First-principles data

r2SCAN predicts that Co3MoTi4(110) surface (P4/mmm) (4.3 Å film) has a surface formation energy of 2.15 J/m².
In the lab, AlAg (R-3m) shows a volume of 17.18 Å³/atom (diffraction). PET-OMAD-S (machine-learned potential) predicts that AlAg (P213) has an average volume per atom of 16.3 Å^3/atom.
r²SCAN+rVV10 and r²SCAN gives NH4NaPO3F·H2O (Pc) a second-order elastic constant C46 of 0.7 GPa.
r2SCAN gives GaPd12Hf3 (P4/mmm) a plasma frequency of 2.55 eV, a √⟨v_F²⟩ of 5.66 ×10⁵ m/s, a product of resistivity and mean free path of 45.6 ×10⁻¹⁶ Ω m², a ħω_p,min of 1.85 eV, a maximum plasma energy ħω_p of 2.84 eV and a product of resistivity and electron mean free path along the most favourable axis of 35.8 ×10⁻¹⁶ Ω m².
r2SCAN predicts that Al3NiY3 (C2/m) has a net magnetic moment μ of 0.00 μB per atom.
Experiment gives CaWO4 (I41/a) a formation enthalpy of -1640.2 kJ/mol (tetragonal, 298 K). PBE+U gives scheelite calcium tungstate a formation energy per atom of -2.76 eV/atom.
r2SCAN predicts that AlGa4Pt3La2 (P-4m2) has a N_5d(EF) of La in states/(eV·La atom) of 0.79, a N_4f(EF) of La in states/(eV·La atom) of 0.094, a N_5d(EF) of Pt in states/(eV·Pt atom) of 0.29, a N_4s(EF) of Ga in states/(eV·Ga atom) of 0.036, a N_4p(EF) of Ga in states/(eV·Ga atom) of 0.52 and a N_3p(EF) of Al in states/(eV·Al atom) of 0.26.
r²SCAN with HSE06 band edges gives the RuGa/4H-SiC(000-1) interface (remark: this method failed its lab check) a Schottky barrier to the conduction band of 1.27 eV and a Schottky barrier to the valence band of 1.87 eV.